| Formula | Space group | System | observed | Method | Remark | Result |
|---|---|---|---|---|---|---|
| lanthanum gallium oxide | I4/mcm, tetragonal | - | LaGaO3 (Pnma): quadrupole coupling 2 MHz (for Ga, for ⁶⁹Ga, by solid-state NMR, on a powder) | r²SCAN | - | quadrupole coupling size (Ga) 1.48 MHz; highest NQR line (Ga) 0.742 MHz |
| lithium aluminum diselenide | I4̄2d, tetragonal | -0.8% uniaxial deformation along [100] | - | SCAN | - | hole mass (harmonic mean over directions) 0.602 m_e |
| Fm3̄m InTe(100) on top of C2/m Al₂O₃(100) | - | - | - | r2SCAN+rVV10 | - | shortest distance across 3.35 Å; interface dipole 0.0386 eV |
| FeSiTb | I4₁md, tetragonal | - | - | r²SCAN | - | density 7.03 g/cm³; energy above competing phases 161 meV/atom; states at Fermi level 0.64 per eV per atom |
| Cu₂Pt₂Ta | C2/m, monoclinic | - | - | r²SCAN | - | field gradient Vzz (Ta) 19.5 ×10²¹ V/m²; quadrupole coupling size (Ta) 1494 MHz; highest NQR line (Ta) 320 MHz; field gradient Vzz (Cu) -2.43 ×10²¹ V/m²; field gradient's asymmetry (Cu) 0.76 |
| Bi₂O₁₁Te₄ | P2₁/c, monoclinic | O vacancy, 4e site at (0.06, 0.65, 0.34), most favorable growth conditions for the defect | - | r2SCAN with HSE06 band edges | - | formation energy with Fermi level at valence band top (charge +2) -3.04 eV; formation energy with Fermi level at valence band top (charge +1) -0.56 eV; formation energy with Fermi level at valence band top (charge 0) 1.21 eV; formation energy with Fermi level at valence band top (charge -1) 4.13 eV; formation energy with Fermi level at valence band top (charge -2) 6.20 eV |
| Ba₅GaO₁₁Rh₂ | Pnma, orthorhombic | - | - | r²SCAN | - | electron mass (along b) 6.2 m_e; electron mass (along c) 8.5 m_e |
| CoScSn₂ | Cmcm, orthorhombic | - | - | r²SCAN | - | plasma frequency 3.22 eV; rms Fermi velocity 4.35 ×10⁵ m/s; resistivity times mean free path 22.2 ×10⁻¹⁶ Ω m²; lowest plasma frequency 2.64 eV; highest plasma frequency 3.54 eV; resistivity times mean free path along best axis 19.6 ×10⁻¹⁶ Ω m² |
| Sr2Pt6GeP | Pmmn | - | - | r²SCAN | - | resistivity times mean free path along worst axis 28.2 ×10⁻¹⁶ Ω m² |
| BiGd₂O₂ | I4/mmm, tetragonal | neutral Bi vacancy, Bi-rich | - | r²SCAN | - | formation energy 1.13 eV |
| Hg₂Mo₅O₁₆ | P2/c, monoclinic | - | - | r²SCAN | - | electron mass (at 8° from [10−1]) 1.8 m_e; electron mass (at 17° from [101]) 6.9 m_e; electron mass (along b) 7.5 m_e |
| Al₃AsPSb | Cm, monoclinic | - | - | PET-OMAD-S (machine-learned potential) | - | lowest optical phonon at the zone centre (negative if imaginary) 75.75 cm⁻¹; mean lattice thermal conductivity at 300 K 26.80 W/(m K); mean lattice thermal conductivity at 300 K with a single isotope of each element 27.15 W/(m K) |
| Pd₄Sc₃Sn₄ | Immm, orthorhombic | - | - | r²SCAN | - | electrons per atom (filled shells, Sn 5p) 3.0; band centre from the Fermi level (filled shells, Sn 5p) -2.91 eV |
| orthorhombic zinc monoantimonide | - | - | Debye temperature 225 K (orthorhombic, 80 K) | r²SCAN | - | highest phonon frequency 202 cm-1; highest longitudinal phonon frequency at gamma 202 cm-1; mean phonon frequency 121 cm-1; Debye temperature of the mean phonon frequency 231 K; widest phonon gap 0 cm-1; zero point energy 22.4 meV/atom |
| Ca2Pd9Hg | P4/mmm | (112) surface | - | r²SCAN | - | surface energy 1.19 J/m² |
| CaMg₄Pd₅ | P4/mmm, tetragonal | - | - | r²SCAN | - | interband ε2 (0.5 eV) 61; interband ε2 (0.75 eV) 33; interband ε2 (1 eV) 27; interband ε2 (1.25 eV) 14; interband ε2 (1.5 eV) 9.4; interband ε2 (2 eV) 9.3 |
| HfCrZn11 | C2/m | - | - | r²SCAN | - | volume 14.7 Å³ per atom |
| Mn2Ir | Fd-3m | - | - | RPA@PBEsol | doubtful: it includes the strain energy of another functional's geometry | formation energy -0.01 eV per atom |
| B₂Mn₃Zr | P6/mmm, hexagonal | - | - | r2SCAN with spin–orbit coupling | - | orbital moments (spins along c, Zr) -0.002 μB |
| InS₄Zr₂ | P2/m, monoclinic | - | - | r2SCAN+rVV10 | - | shear modulus 20.3 GPa; Young's modulus 51.7 GPa; Poisson ratio 0.27; density 4.01 g/cm³; hydrostatic bulk modulus 35.2 GPa; universal anisotropy index 4.3 |
| InP(100) contacted by Sb | - | - | - | r²SCAN | - | interface energy 0.489 J/m² |
| Ag₂BaTe₂ | I4/mmm, tetragonal | - | - | r2SCAN+rVV10 | - | distance to the next valence band 0.00 eV |
| Ag₂Al₈RhTi | P422, tetragonal | - | - | r²SCAN | - | volume 17.0 Å³ per atom |
| BaF₄ORu | Pbcm, orthorhombic | - | - | r²SCAN | - | quadrupole coupling size (Ru) 120 MHz; highest NQR line (Ru) 35.2 MHz; field gradient Vzz (O) 7.16 ×10²¹ V/m²; field gradient's asymmetry (O) 0.54; quadrupole coupling size (O) 4.43 MHz; highest NQR line (O) 1.26 MHz |
| C₁₀H₆S₂ | P1̄, triclinic | under 0.5 GPa pressure | - | GW (G0W0 from r2SCAN) | - | calculated band gap 4.40 eV |
| AsCu₂NaSe₄ | I4̄2m, tetragonal | - | - | r²SCAN | - | field gradient Vzz (Na) 0.85 ×10²¹ V/m²; field gradient's asymmetry (Na) 0.00; quadrupole coupling size (Na) 2.14 MHz; highest NQR line (Na) 1.07 MHz; field gradient Vzz (Cu) 0.69 ×10²¹ V/m²; field gradient's asymmetry (Cu) 0.00 |
| GeLaZr | I4/mmm, tetragonal | neutral Ge vacancy, cell size N_atoms = 30 | - | GGA-PBEsol | - | density of states within about 0.4 eV of the Fermi level 1.233 states/eV per atom |
| GaMnSe₃ | C2/m, monoclinic | - | - | r2SCAN+rVV10 | - | electron mass (along b) 2.9 m_e; electron mass (at 18° from [10−1]) 4.1 m_e; electron mass (at 3° from [101]) 11 m_e |
| F₅NaSn₂ | P4₂/nbc, tetragonal | - | - | r²SCAN | - | hole mass (in the ab plane) 1.9 m_e; hole mass (along c) 1.8 m_e |
| cadmium(II) telluride | - | As substitutional on Te next to an As substitutional on Te | - | HSE | a lower state of As_Te–As_Te(+1) may be missing | net spin moment (charge +1) 1 μB |
| Mn2SnS6 | C2/m | at 300 K | - | r2SCAN+rVV10 | - | lattice thermal conductivity (a) 5.2 W/(m K); lattice thermal conductivity (b) 24 W/(m K); lattice thermal conductivity (c) 9.6 W/(m K) |
| C₆H₁₄O₉ | C2/c, monoclinic | - | - | r2SCAN with spin–orbit coupling | - | valence spin splitting 0.00 meV; valence spin splitting coefficient α 0.00 eV Å; conduction spin splitting 0.00 meV; conduction spin splitting coefficient α 0.00 eV Å |